Simulation summary

We ran DFT-r2SCAN on F2LaS2Y (P4mm, no. 99) and found that its electron polaron coupling constant α is 1.69, its binding energy of the electron polaron is 74 meV, its polaron mass for electrons is 0.63 m_e, its valence-band Fröhlich constant is 2.98 and its binding energy of the hole polaron is 133 meV. We ran DFT-r2SCAN on Sc3MoC3 (Cmcm) and found that its intraband plasma frequency is 2.45 eV, its rms electron group velocity at EF is 2.48 ×10⁵ m/s, its ρ0λ product is 22.5 ×10⁻¹⁶ Ω m², its lowest plasma frequency ωp is 1.93 eV, its plasma frequency along the direction where it is highest is 3.23 eV and its product of bulk resistivity and mean free path (ρ0λ) along the optimal axis is 14.3 ×10⁻¹⁶ Ω m². We ran DFT-r2SCAN on La3MgPd2 (P4/mmm, no. 123) and found that its bare intraband plasma frequency ħω_p is 3.95 eV, its lowest unscreened intraband plasma energy over electric-field directions is 3.71 eV, its lowest plasmon energy is 10.55 eV, its −ε1/ε2 at 633 nm is 0.02, its solar absorptance of an opaque sample is 42 % and its visible light transmittance of a 10 nm film is 29 %. We ran HSE06+SOC on orthorhombic AgInS2 and found that its intrinsic Seebeck coefficient along the a axis at 900 K is -672 uV/K, its undoped b-axis Seebeck coefficient at 900 K is -723 uV/K and its c-axis Seebeck coefficient αc (undoped, T = 900 K) is -720 uV/K. We ran r2SCAN+SOC on Ba2La4O7S (R3m, no. 160) (under biaxial strain of +4.5% in the (0001) plane) and found that its cell volume per atom is 23 Å3/atom. When CaNb2O21P6 (C2/m, no. 12) is calculated with DFT-r2SCAN, the cell volume per atom is 15 Å3/atom. Experiment gives CaNb2O21P6 (C2/m) a volume of 14.41 Å³/atom (diffraction). We ran DFT-r2SCAN on CdHo4Rh (F-43m, no. 216) and found that its stiffness matrix element C11 is 105 GPa, its stiffness matrix element C12 is 43.8 GPa and its stiffness matrix element C44 is 28.2 GPa. When Nd4Si2O7Se3 (I41/amd) (at 300 K) is calculated with DFT-r2SCAN, the lattice component of thermal conductivity (κl) is 1.3 W/m·K, the isotopically pure lattice thermal conductivity is 1.4 W/m·K, the lattice thermal conductivity at a grain size of 100 nm is 1.1 W/m·K, the thermal diffusivity α (lattice only) is 0.69 mm²/s, the constant-volume heat capacity is 1.95 MJ/(m³ K) and the anharmonic linewidth/frequency (heat-capacity-weighted, %) is 2.4.